monoclinic La₄SbP₂Se [P2/m] by r2SCAN+rVV10 -> rigidity modulus 42.0 GPa, E-modulus 105 GPa, Poisson ratio (ν) 0.26, mass per unit volume 5.76 g/cc, bulk modulus B 71.8 GPa, Ranganathan–Ostoja-Starzewski anisotropy index 1.1
hexagonal Sn₂MnZr₆ [P6̄2m] by r²SCAN -> incompressibility 102 GPa
rhombohedral Tl₂SrPo₂ [R3̄m] by r2SCAN+rVV10 -> EFG tensor eigenvalue V_zz for Po -7.60 ×10²¹ V/m², electric field gradient asymmetry η at the polonium nucleus 0.00
LaIn3Cu4O8 [R-3m] by TM (remark: doubtful: it includes the strain energy of another functional's geometry) -> formation enthalpy -1.40 eV/atom
1T-MnLi₂O₂ by r²SCAN -> V/N 9.1 Å³/atom; vs expt.: volume 9.38 Å³/atom (diffraction)
tetragonal Co₉V₂Nb [P4/mmm] by r²SCAN -> CIELAB lightness 85, redness (a*) 2, CIE b* 0.00, chroma C* 2
P63/mmc Ti2GaC(0001) on P63mc AlN(0001)A by r2SCAN+rVV10 (remark: this method failed a lab check: work of separation) -> interfacial work of separation 4.61 J m⁻²
hexagonal SiO₂ [P6₃22], substitutional Re on the Si site, x_Re = 25% by GGA-PBEsol -> total magnetization of the cell 1 Bohr magnetons
rhombohedral ordered Hg₀.₅Cd₀.₅Se [R3m] by r2SCAN+rVV10 -> α_s (opaque sample) 74 %, visible light transmission (VLT) through a 10 nm film 62 %, width of the energy range where the principal components of Re ε differ in sign 0.00 eV, avg. Im ε_inter for λ from 800 to 2500 nm 2.8
triclinic AuMnTl₂Br₆ [P1] by HSE -> calculated electronic band gap 0.59 eV
monoclinic PuLiO₂ [P2₁/c] by r²SCAN -> local magnetic moment on Pu 4.31 Bohr magnetons
CeNiGe2 [Cmcm], (001) surface, ending in CeNiGe2 over CeNiGe2 by r²SCAN -> Ce surface-atom displacement along the outward normal, referenced to the slab center -0.04 Å, Ni surface-atom displacement along the outward normal, referenced to the slab center -0.12 Å
tetragonal Zn₂Zr₃ [P4/mmm] by r²SCAN -> absorption cross section per unit volume of a small sphere in water from 400 to 700 nm 13 μm²/μm³, absorption cross section per unit volume of a small sphere in water from 700 to 1350 nm 5.1 μm²/μm³
tetragonal IrTa₂ [I4/mmm], uniaxial [001] strain of -1% by MS2 -> density of states within about 0.2 eV of the Fermi energy 0.950 states/eV per atom, mean Fermi velocity ⟨v_F⟩ 3.699 10⁵ m/s, energy difference ΔE with respect to the unstrained lattice 1.426 meV/atom, longitudinal stress in uniaxial tension (+) or compression (−) -2.388 GPa
Ag4P2S7 [C2/c], Li on Ag's site, site 8f at 0.24 0.21 0.66 by r2SCAN with HSE06 band edges -> ZPL position for hole capture by a center of charge -2 1.89 eV, lattice relaxation energy for hole capture by the -2 charge state 0.59 eV, mean phonon energy of the q → q + 1 hole-capture transition with q = -2 23 meV, classical energy barrier for hole capture by multiphonon emission at charge -2 0.71 eV, peak photon energy emitted if hole capture by the -2 charge state is radiative 1.29 eV, spectral width of the emission at T = 300 K (h⁺ capture, initial q = -2) 0.43 eV
Ruddlesden-Popper ZrBa₂O₄ [I4/mmm], Zr-on-Ba antisite by r2SCAN with HSE06 band edges (remark: further charges may be stable) -> (+2/+1) defect level above the top of the valence band 4.26 eV, (+2/+1) defect level below the bottom of the conduction band 0.34 eV, (+1/0) defect level above the top of the valence band 4.48 eV, (+1/0) defect level below the bottom of the conduction band 0.12 eV
rhombohedral Mn₃Y₂Si [R3̄m] by r²SCAN -> incompressibility 68 GPa
2H-Ge, H in an interstitial position by r2SCAN with HSE06 band edges (remark: further charges may be stable) -> (+1/-1) defect level above the top of the valence band 0.08 eV, (+1/-1) defect level below the bottom of the conduction band 0.31 eV
hexagonal Ga₂ZnAu₂ [P6₃/mmc], substitutional Ag on the Au site, substituted fraction x = 1/12 by r²SCAN -> substitution energy E_sub 0.80 eV
ReO3-type ScF₃, substitutional O on the F site by HSE -> (+2/+1) defect level above the top of the valence band 1.06 eV, (+2/+1) defect level below the bottom of the conduction band 7.74 eV, (+1/0) defect level above the top of the valence band 2.08 eV, (+1/0) defect level below the bottom of the conduction band 6.71 eV, (0/-1) defect level above the top of the valence band 4.33 eV, (0/-1) defect level below the bottom of the conduction band 4.47 eV
tetragonal Ga₃Ir₄Co [I4/mmm] by r2SCAN with spin–orbit coupling -> anisotropy constant K -5.07 MJ/m³, magneto-crystalline anisotropy energy E_MCA -3.4 meV per magnetic atom, μ₀M_spin 0.26 T
monoclinic CrMgF₄ [C2/c] by r2SCAN+U -> m_e* (DOS) 8.9 mₑ, effective conduction band density of states (300 K) 6.6e+20 cm^-3, CB1–CB2 separation within the CBM spin channel 0.00 eV, energy of the opposite-spin conduction band minimum above the CBM 0.45 eV, effective mass of holes 30 mₑ, m_dh* 12 mₑ
tetragonal PtYCa₂ [P4mm] by r²SCAN -> Fermi-level density of states 0.62 per eV per atom
α-KNO₃ [Pnma] by r2SCAN+D3 -> calculated smallest direct gap 3.49 eV